First-principles data

When tetragonal ZrNb3C2N2 (space group P4/mmm) is calculated with GGA-PBEsol, the mean atomic volume is 11.1 Å^3/atom.
We ran r2SCAN+rVV10 on rhombohedral CsRb2YI6 (space group R3) and found that its mean atomic volume is 51.5 Å^3/atom.
When tetragonal ordered In0.25Ga0.25Al0.5N (space group I-42m) (+1.2% biaxial strain in the (001) plane) is calculated with PET-OMat-S (machine-learned potential), the mean atomic volume is 12.2 Å^3/atom.
When orthorhombic Zn2OSe (space group Pna21) is calculated with r2SCAN+rVV10, the mean atomic volume is 16.2 Å^3/atom.
When orthorhombic Ti2VGa3 (space group Immm) is calculated with r²SCAN, the mean atomic volume is 15.7 Å^3/atom.
When WC-type MoP (+1% biaxial strain in the (0001) plane) is calculated with GGA-PBEsol, the mean atomic volume is 14.3 Å^3/atom. Measurements on unstrained MoP (P-6m2) find a volume of 14.35 Å³/atom (diffraction).
When Rh2Al2Bi (space group P3m1) is calculated with r2SCAN+rVV10, the mean atomic volume is 17.5 Å^3/atom.
We ran PET-MAD-S 1.6 (machine-learned potential) on Zr3W (space group Pm-3n) and found that its mean atomic volume is 21.0 Å^3/atom.